Simulation summary

cubic OsSi(100)/tetragonal Na₂HgO₂(001) by r²SCAN+rVV10 → work of separation 1.73 J/m², shortest distance across 1.65 Å, interface dipole 1.31 eV
orthorhombic In4 S1 Se3 [Pmn2₁] by r²SCAN+rVV10 → energy of formation -0.53 eV/atom
tetragonal Hf5 Pd3 [P4/mmm], Heᵢ defect by r2SCAN meta-GGA → binding energy of one added He atom -2.69 eV, change of the cell's net moment with one He atom added 0.00 μB
K6Co2O5 [P42/mnm] by r²SCAN+U shifted to the HSE06 gap → refractive index at long wavelengths 1.74, electronic permittivity 3.04, refractive index at 589 nm 1.80, birefringence at long wavelengths 0.001, birefringence at 589 nm 0.011, Abbe number 16
FeIr2 [Cm] by r2SCAN meta-GGA → log moment slope with log volume 0.70, hydrostatic bulk modulus 288 GPa
tetragonal Ge1 P4 Y5 [I4/m] by r2SCAN meta-GGA → energy of formation -1.63 eV/atom
monoclinic As4 Ba2 Be2 U1 [C2/m] by r2SCAN meta-GGA → net moment 0.22 μB/atom
tetragonal Pt3 Ti1 [I4/mmm] by DFT (PBEsol) → volume 14.9 Å³/atom; vs lab value: Pt3 Ti1 (P-3m1): volume = 14.61 Å³/atom (diffraction)
CsLiPbSe2 [C2/m] by r²SCAN+rVV10 → field gradient Vzz (Cs) -7.77 ×10²¹ V/m², field gradient's asymmetry (Cs) 0.20, quadrupole coupling size (Cs) 0.644 MHz, highest NQR line (Cs) 0.138 MHz, field gradient Vzz (Li) 0.045 ×10²¹ V/m², field gradient's asymmetry (Li) 0.95
K4ThO4 [C2/m] by r²SCAN shifted to the HSE06 gap → refractive index at long wavelengths 1.73, electronic permittivity 2.98, refractive index at 589 nm 1.78, birefringence at long wavelengths 0.047, birefringence at 589 nm 0.063, onset of direct absorption at 1 per μm 2.79 eV
cubic Eu1 H6 Ir1 Li1 [F-43m] by r2SCAN meta-GGA → sizes of spin moments (with spin-orbit coupling, Eu) 6.67 μB, net spin moment (with spin-orbit coupling) 6.98 μB per formula unit
Ca2Ni4InAs3 [P-4m2] by r2SCAN meta-GGA → nearest neighbours (Ni–As) 2.31 Å, nearest neighbours (Ni–In) 2.50 Å, nearest neighbours (Ca–As) 3.10 Å
quartz-type BPO₄ [P3₁21], electrons in the conduction band by HSE06+SOC → Seebeck coefficient at 300 K (doping 1e+18 per cm³) -415 μV/K, Seebeck coefficient at 300 K (doping 1e+19 per cm³) -223 μV/K, Seebeck coefficient at 300 K (doping 1e+20 per cm³) -74 μV/K
hexagonal Au1 O2 Rh1 [P6₃/mmc] by N12 (remark: doubtful) → static permittivity 15.1
rhombohedral Al1 Si1 Te1 [R-3m] by r2SCAN meta-GGA → net moment 0.00 μB/atom
spinel Sn₃N₄(211) surface, top layer a half layer of Sn₂N₄, then N, from the bulk band edges by HSE06 hybrid DFT → surface electron affinity 5.14 eV
cubic C1 Mn3 Sn1 [Pm-3m] by r2SCAN meta-GGA → density 7.17 g/cm³, energy above competing phases -27 meV/atom, cohesive energy 4.21 eV/atom, states at Fermi level 0.77 per eV per atom
monoclinic Nb1 Te6 V2 [C2/m] by HSE06 hybrid DFT → calculated band gap 0.00 eV
wurtzite MgTe, V_Te defect by r²SCAN+rVV10 with HSE06 band edges (remark: further charges may be stable) → zero phonon line (hole capture at charge +1) 1.77 eV, relaxation energy (hole capture at charge +1) 1.20 eV, mean phonon energy (hole capture at charge +1) 19 meV, lower bound on the Huang Rhys factor (hole capture at charge +1) 63.9, classical barrier to nonradiative capture (hole capture at charge +1) 0.07 eV
LiBaNpSe3 [Cmcm] by r²SCAN+rVV10 → electrons per atom (filled shells, Ba 5p) 6.0, band centre from the valence band top (filled shells, Ba 5p) -13.65 eV, electrons per atom (filled shells, Np 6d) 2.0, electrons per atom (filled shells, Np 5f) 4.2, band centre from the valence band top (filled shells, Np 5f) -0.54 eV, electrons per atom (filled shells, Se 4p) 4.9
cubic Co1 Ni3 Si8 [Pm-3m] by r2SCAN meta-GGA (remark: without LO-TO splitting) → top optical phonon 446 cm-1
alpha-SnSe, wavelength: 580, thickness: 500, diameter: 5, bias: 0, gap: HSE06, bands: semilocal by HSE06, with r²SCAN's spin-orbit correction → calculated band gap in the photodiode 1.15 eV
monoclinic Au3 Pd2 [C2/m] by DFT (PBEsol) → energy of formation -0.10 eV/atom
tetragonal Co8 Si1 [I4/mmm] by r²SCAN+SOC → spin magnetisation 1.63 T